Calculated properties

LDA predicts that PdPt₂IrSi₄ in Pm, #6 has a density of states within about 0.2 eV of the Fermi level of 0.225 states/eV per atom.
r²SCAN+rVV10 gives CsF (100)/BaCeO₃ (010) a work of separation of 1.19 J/m², a shortest distance across of 2.41 Å and an interface dipole of -0.543 eV.
r²SCAN gives a 2D form of titanium trichloride (TiCl₃) in C2/c, #15 (2 layers) a largest spin moment on one atom of 0.861 μB.
r²SCAN+U predicts that MnLi₂GeCl₆ in R3, #146 has a field gradient Vzz (Mn) of 0.24 ×10²¹ V/m², a field gradient's asymmetry (Mn) of 0.00, a quadrupole coupling size (Mn) of 1.95 MHz, a highest NQR line (Mn) of 0.585 MHz, a field gradient Vzz (Ge) of 0.37 ×10²¹ V/m² and a field gradient's asymmetry (Ge) of 0.09.
r²SCAN+rVV10 predicts that Cs2LuScS4 in P-3m1 has a mean Bader basin volume (Cs) of 33.0 Å³, a mean Bader basin volume (Lu) of 13.8 Å³, a mean Bader basin volume (Sc) of 10.6 Å³ and a mean Bader basin volume (S) of 30.1 Å³.
PBEsol gives a (001)-oriented surface of Pd₂W in Immm, #71 a surface energy of 2.52 J/m².
HSE06 predicts that the B(Si)-Ga(Si) associate in zinc-blende SiGe (an ordered alloy) (remark: B_Si–Ga_Si(-2) can rearrange into a lower defect) has a net spin moment (charge -2) of 0 μB.
PBEsol gives ZnMg₂As₂ in P3m1, #156 a volume of 19.8 Å³ per atom.
PBEsol predicts that LaAsTe in Pnma, #62 has a volume of 27.7 Å³ per atom. Experimentally, it has a volume of 28.05 Å³/atom (153 K, diffraction).
r²SCAN predicts that Na₆O₅AsI in F-43m, #216 has a field gradient Vzz (Na) of 2.33 ×10²¹ V/m², a field gradient's asymmetry (Na) of 0.33, a quadrupole coupling size (Na) of 5.87 MHz, a highest NQR line (Na) of 2.99 MHz, a field gradient Vzz (As) of 0.00 ×10²¹ V/m² and a field gradient Vzz (I) of 0.00 ×10²¹ V/m².
r²SCAN gives YSnGe in Cmcm a mean Bader charge (Y) of 1.61 e, a mean Bader charge (Sn) of -0.54 e and a mean Bader charge (Ge) of -1.07 e.
r²SCAN predicts that Pt₃Rh₁₂Fe in P4/mmm, #123 has a mean Bader charge (Fe) of 0.78 e, a mean Bader charge (Rh) of 0.01 e and a mean Bader charge (Pt) of -0.30 e.
r²SCAN gives Nb₄TaZr in C2/m, #12 a formation energy of 0.05 eV per atom.
r²SCAN gives Pt₄IrV₅ in P4/mmm, #123 a bulk modulus of 230 GPa.
r²SCAN+rVV10 predicts that EuBr2 in P4/n has a rms displacement along one axis at 0 K (Eu) of 0.042 Å and a rms displacement along one axis at 0 K (Br) of 0.050 Å.
r²SCAN+rVV10 gives Co₂MnSi (111)/Bi₂GeTe₄ (0001) a shortest distance across of 2.46 Å and an interface dipole of -1.07 eV.
r²SCAN shifted to the HSE06 gap predicts that TiRbCsO₃ in C2/c, #15 has an onset of direct absorption at 1 per μm of 5.38 eV, a computed onset above band gap of 0.00 eV, an onset of direct absorption at 10 per μm of 5.49 eV, a direct absorption at 589 nm of 0.00 per μm and an efficiency of an ideal solar cell 0.5 μm thick by direct absorption of 0.0 %.
r²SCAN+rVV10 predicts that MgSiAs₂ (001)/BaSnO₃ (100) has a work of separation of 1.75 J/m², a shortest distance across of 2.03 Å and an interface dipole of 1.26 eV.
r²SCAN gives a (121)-oriented surface of PtPd₃S₄ in P4₂/m, #84 (terminated by S over S and Pt) a surface energy of 0.95 J/m².
r²SCAN+rVV10 predicts that RhAuSb6 in C2/m has a states at the Fermi level of 0.50 per eV per atom.
HSEsol predicts that Ni₄HfMg in F-43m, #216 has a bulk modulus of 179 GPa.
r²SCAN+U predicts that Mn₂LiSbO₆ in R3, #146 has a magnetic moment of 0.80 μB per atom.
PBEsol+DMFT gives MoLi₃O₃F₃ in R3, #146 (at 6 GPa) a largest lasting moment of a d shell in the paramagnet of 0.017 μB and a largest instantaneous moment of a d shell of 1.536 μB.
r²SCAN gives the (001) surface of NbO(PO4) in P4/n a surface energy of 0.40 J/m².